DFT results

LDA run on CaSrNF [R3m, #160] finished: volume = 16.4 Å³ per atom
r²SCAN, at 300 K with vibrations run on Li [Im-3m] finished: volume = 21.9 Å³ per atom; vs experiment: volume = 21.05 Å³/atom (20 K, diffraction)
r²SCAN+rVV10 run on YAl3Se6 [P-31m] finished: volume = 25.8 Å³ per atom
OFR2 run on KScS2 [P-3m1] finished: volume = 22.6 Å³ per atom; vs experiment: KScS2 (R-3m): volume = 22.76 Å³/atom (292 K, diffraction)
rev-vdW-DF2 run on W2V2S5Te3 [Pm, #6], -1.5% biaxial strain in the (100) plane finished: volume = 20.2 Å³ per atom
HSE run on Ca3Nb2O8 [C2/m, #12] finished: volume = 14.7 Å³ per atom
r²SCAN run on TiVFe6 [R-3m, #166] finished: volume = 12.3 Å³ per atom
r²SCAN run on V12Au3Si [Pmmm, #47] finished: volume = 14.1 Å³ per atom
HSE run on Sc8Si [I4/mmm] finished: volume = 23.1 Å³ per atom
r²SCAN+U run on Zn2Fe(PO4)2 [P-1, #2] finished: volume = 12.1 Å³ per atom
r²SCAN+rVV10 run on Ba3AgAu [Pnma, #62] finished: volume = 39.5 Å³ per atom
GGA-PBEsol run on LiScAlBiO6 [R3, #146], +1.5% uniaxial strain along [1-100] finished: volume = 11.0 Å³ per atom
r²SCAN run on Mg7MnScGa8Al7O32 [P1, #1] finished: volume = 9.9 Å³ per atom
PET-OMat-S (machine-learned potential) run on Zr2CoGe [P21/m] finished: volume = 17.9 Å³ per atom
HSE run on NaHSe [R-3m, #166] finished: volume = 19.6 Å³ per atom
MACE-MPA-0 (machine-learned potential) run on tiemannite (HgSe), -1% uniaxial strain along [111] finished: volume = 31.0 Å³ per atom; vs experiment: unstrained HgSe (F-43m): volume = 28.07 Å³/atom (diffraction)
PET-MAD-S 1.6 (machine-learned potential) run on RbHgBr3 [Pm-3m, #221] finished: volume = 34.5 Å³ per atom
r²SCAN run on Th2N2Te [I4/mmm] finished: volume = 22.2 Å³ per atom; vs experiment: volume = 21.81 Å³/atom (diffraction)
HSE06+D3 run on LiBaHgGaPo4 [I-4] finished: volume = 32.6 Å³ per atom
GGA-PBEsol run on LiOsAs2O6 [R3, #146] finished: volume = 13.1 Å³ per atom
r²SCAN+rVV10 run on Mg4GeSi [R-3m, #166] finished: volume = 21.1 Å³ per atom
r²SCAN+rVV10 run on Ga2SiTe [I-42d, #122] finished: volume = 25.5 Å³ per atom
GGA-PBEsol run on TiPd [P4/nmm, #129] finished: volume = 15.3 Å³ per atom; vs experiment: TiPd (Pm-3m): volume = 16.08 Å³/atom (diffraction)
r²SCAN+rVV10 run on AgCdGaTe3 [Cc, #9] finished: volume = 31.7 Å³ per atom
r²SCAN run on Cs4KLiGa2F12 [R-3m, #166] finished: volume = 17.6 Å³ per atom
r²SCAN+U run on Sc3VO6 [R-3, #148] finished: volume = 11.5 Å³ per atom
HSE run on Ba2ZnO2Cl2 [C2/m, #12] finished: volume = 23.6 Å³ per atom
r²SCAN run on LaY14Sc [P4/mmm, #123] finished: volume = 33.3 Å³ per atom
r²SCAN run on Zr2FeSi [Amm2, #38] finished: volume = 17.8 Å³ per atom
r²SCAN run on Nb2Cd3Ir3 [R-3m, #166], 1 + 1 superlattice finished: volume = 16.8 Å³ per atom
r²SCAN run on LaMgIn2Al [I-4m2, #119] finished: volume = 25.2 Å³ per atom
vdW-DF3-opt1 run on RhCoInAl [F-43m, #216] finished: volume = 14.1 Å³ per atom